Calculated properties

| crystal | space group | system | method | computed E_gap [eV] | experiment |
|---|---|---|---|---|---|
| COSe | R3m, No. 160 | on the lattice of COS | DD-RSH-CAM | 6.53 | - |
| LaCu0.75Ga0.25O3 | R-3c | random alloy | DFT-HSE06 | 1.79 | - |
| Ba2GaWO6 | R-3m | - | r²SCAN+U | 1.26 | - |
| Be4N2S | Fd-3m | - | r²SCAN+rVV10 | 4.16 | - |
| ScGa2AlN4 | Pmm2, No. 25 | - | DFT-PBEsol | 2.47 | - |
| Mg2CdZn2Te5 (100) | I-4m2, No. 119 | 6.7 Å film | DFT-HSE06 | 2.47 | - |
| rock salt scandium monoarsenide | Fm-3m, No. 225 | - | MS2 | 0.00 | band gap = 0 eV (metallic, no gap) |
| zircon-type bismuth orthovanadate | - | - | HSE06, corrected for spin-orbit coupling | 3.58 | - |